We ran r²SCAN on Y2Ir4CuGa3 (space group P-4m2) and found that its electrons per atom (filled shells, Ga 4s) is 1.2, its band centre from the Fermi level (filled shells, Ga 4s) is -7.34 eV, its electrons per atom (filled shells, Ga 4p) is 2.3 and its band centre from the Fermi level (filled shells, Ga 4p) is -3.57 eV.
We ran r²SCAN on CaLa2Bi2HfO4 (space group Amm2) and found that its bulk modulus is 65 GPa.
We ran r²SCAN on Mg2Pd3Au3 (space group Pmmm) and found that its field gradient Vzz (Mg) is 0.23 ×10²¹ V/m², its field gradient's asymmetry (Mg) is 0.76, its quadrupole coupling size (Mg) is 1.12 MHz and its highest NQR line (Mg) is 0.309 MHz.
We ran r²SCAN+U on γ-LiV2O5 and found that its net magnetic moment is 0.0 μB per atom.
When B-V2O5 (space group C2/c) (+3% biaxial strain in the (010) plane) is calculated with HSE06, the calculated smallest direct gap is 2.814 eV. As measured, unstrained V2O5 (Pmmn) has a smallest direct gap of 2.3 eV (powder, diffuse reflectance).
We ran r²SCAN on Y6SeO12 (space group R-3) (at 600 K) and found that its lattice thermal conductivity within one 100 nm grain (a) is 2.3 W/(m K), its lattice thermal conductivity within one 100 nm grain (b) is 2.3 W/(m K) and its lattice thermal conductivity within one 100 nm grain (c) is 2.7 W/(m K).
When Ba4ZrN4 (space group P-1) is calculated with HSE06, the calculated least direct gap is 1.81 eV, the calculated band gap with spin-orbit coupling is 1.81 eV, the density is 5.72 g/cm³ and the energy above competing phases is 41 meV/atom.
We ran r²SCAN+rVV10 on SrBr2·6H2O (space group P321) and found that its shear modulus is 9.7 GPa, its Young's modulus is 25.6 GPa, its Poisson ratio is 0.32, its density is 2.52 g/cm³, its hydrostatic bulk modulus is 23.0 GPa and its universal anisotropy index is 0.31. When it is measured, the density is 2.36 g/cm³ (288 to 298 K).